DFT results

According to r2SCAN meta-GGA, Ca₄Ag₂In in #194 has a real part of the dielectric function at 633 nm of -9.9 and an absorptive part ε_2 of the complex permittivity for 633 nm light of 8.0.
At the r2SCAN meta-GGA level, Sc₃Ni₂Rh in #123 shows an interband imaginary permittivity ε″ at 0.5 eV of 50, an interband imaginary permittivity ε″ at 0.75 eV of 50, an interband imaginary permittivity ε″ at 1 eV of 19, an interband imaginary permittivity ε″ at 1.25 eV of 13, an interband imaginary permittivity ε″ at 1.5 eV of 10 and an interband imaginary permittivity ε″ at 2 eV of 7.1.
According to r2SCAN meta-GGA, SrAu4Ga2Al in R-3m has a spectral reflectance R(λ) at 450 nm of 66 %, a spectral reflectance R(λ) at 550 nm of 67 %, a spectral reflectance R(λ) at 633 nm of 65 % and a spectral reflectance R(λ) at 650 nm of 66 %.
According to r2SCAN meta-GGA, RhZn₁₃(100) surface in #12 (outermost layer Zn, subsurface 2 Zn) has a tensile surface stress τ averaged over in-plane directions of 1.7 N/m.
At the r2SCAN meta-GGA level, rock-salt AlP(311) surface in #225 shows a surface energy γ of 0.48 J m-2.
According to r2SCAN meta-GGA, Mg₈CoGa₂ in #12 has a (ρλ)_max (worst transport axis) of 24.7 ×10⁻¹⁶ Ω m².
At the r2SCAN meta-GGA level, Pd8ZnSb2 in Immm shows an antimony 5p occupation number per atom of 3.2 and an occupied Sb 5p band centre relative to E_F of -4.69 eV.
Measurements on GeTe (amorphous) find an optical gap of 0.7 eV (298 K, Tauc extrapolation, optical absorption). According to HSE06 hybrid DFT, cubic GeTe in #225 has a computed bandgap of 0.44 eV.
At the r2SCAN meta-GGA level, a K substitutional on Sr in perovskite SrFeO₃ (1 in 8) (remark: doubtful) shows a net spin magnetization integrated over the cell of 30.72 Bohr magnetons.
At the r2SCAN meta-GGA level, Sc₂ZrZn₅ in #38 shows a N(E_F) of 0.54 per eV per atom.
According to r2SCAN meta-GGA, SrAg5In in I-4m2 has a principal component of the electric field gradient at the strontium site of -1.66 ×10²¹ V/m², a quadrupole asymmetry parameter for strontium of 0.00, a Sr NQCC (absolute value) of 12.3 MHz, a highest zero-field quadrupole resonance frequency of the Sr nuclei of 2.04 MHz, a principal component of the electric field gradient at the indium site of -2.35 ×10²¹ V/m² and a quadrupole asymmetry parameter for indium of 0.00.
According to HSE06 hybrid DFT, As on O's site in ZrO2 in P42/nmc (remark: further charges may be stable) has a transition level (+/-) above E_v of 3.69 eV and a transition level (+/-) below E_c of 2.03 eV.
In experiments on unstrained PdSe2 (Pbca), the volume is 21.20 Å³/atom (diffraction). At the r2SCAN+rVV10 level, PdSe₂ in #14 (-1% biaxial strain in the (010) plane) shows a volume per atom of 21.6 Å^3/atom.
According to r2SCAN meta-GGA, YMgCrS4 in Imma (at 300 K) has a lattice heat conductivity of 8.8 W/mK, an isotopically pure κ_ph of 8.8 W/mK, a phonon thermal conductivity κ_ph in grains of size 100 nm of 4.4 W/mK, a lattice heat diffusivity of 5.1 mm²/s, a C_V per unit volume of 1.71 MJ/(m³ K) and a mode-heat-capacity-weighted average anharmonic linewidth as a percentage of frequency of 1.0.
At the PBE0 level, Na2Mg(CO3)2 in R-3 shows a c33 of 98.7 GPa, a c44 of 22.0 GPa and a c66 of 65.7 GPa.
At the r2SCAN with HSE06 band edges level, a Ni substitutional on Cu in Cu₂SiSe₃ in #9 (site 4a at 0.01 0.25 0.5) shows a number of unpaired electrons in the +1 charge state of 2, a number of unpaired electrons in the 0 charge state of 1 and a number of unpaired electrons in the -1 charge state of 0.00.
At the r2SCAN+U level, AlCrWO₆ in #163 shows a mean Cr spin magnetic moment including the spin polarization it induces of 3 Bohr magnetons.
At the PET-MAD-S 1.6 (machine-learned potential) level, SnGe₄Si₇ in #156 shows a minimum optical phonon frequency ω_min at the Γ point (imaginary modes negative) of 39.34 cm^-1.
According to r2SCAN meta-GGA, Zr₃NiO(010) surface in #63 (remark: on the Zr side of (010), next to Zr) has a r2SCAN E_act for H₂_ads dissociation of 0.02 eV, a r2SCAN energy of H₂ fragments coadsorbed on neighboring sites of -2.39 eV and an energy of the H₂ dissociation transition state with the r2SCAN functional of -0.25 eV.
At the r2SCAN meta-GGA level, Ti₃VC₂As₂ in #156 shows a ħω_p of 2.95 eV, an RMS Fermi velocity of 2.64 ×10⁵ m/s, a product of electrical resistivity ρ and carrier mean free path λ of 16.2 ×10⁻¹⁶ Ω m², a smallest principal plasma frequency of 2.89 eV, a highest plasma frequency ω_p in any direction of 3.08 eV and a figure of merit ρλ along the optimal transport axis of 14.4 ×10⁻¹⁶ Ω m².
At the r2SCAN+rVV10 level, C₃₆H₂₆Cd₂Cl₄N₈ in #2 shows a d_NN(C–H) of 1.08 Å, a d_NN(C–N) of 1.33 Å, a d_NN(Cd–N) of 2.29 Å and a d_NN(Cd–Cl) of 2.46 Å.
At the r2SCAN+rVV10 level, PbVO3Cl in Pnma (at 300 K) shows a median speed of heat-carrying phonons along the lowest-κ direction of 1.6 km/s and a τ_median of heat carriers along the axis of smallest κ of 12 ps.
At the r2SCAN meta-GGA level, BaCa₂In₆O₁₂ in #174 shows a r2SCAN band gap without spin-orbit coupling of 2.75 eV.
At the r2SCAN meta-GGA level, Cu₅Au₄Ga in #2 shows a (ρλ)_max (worst transport axis) of 11.3 ×10⁻¹⁶ Ω m².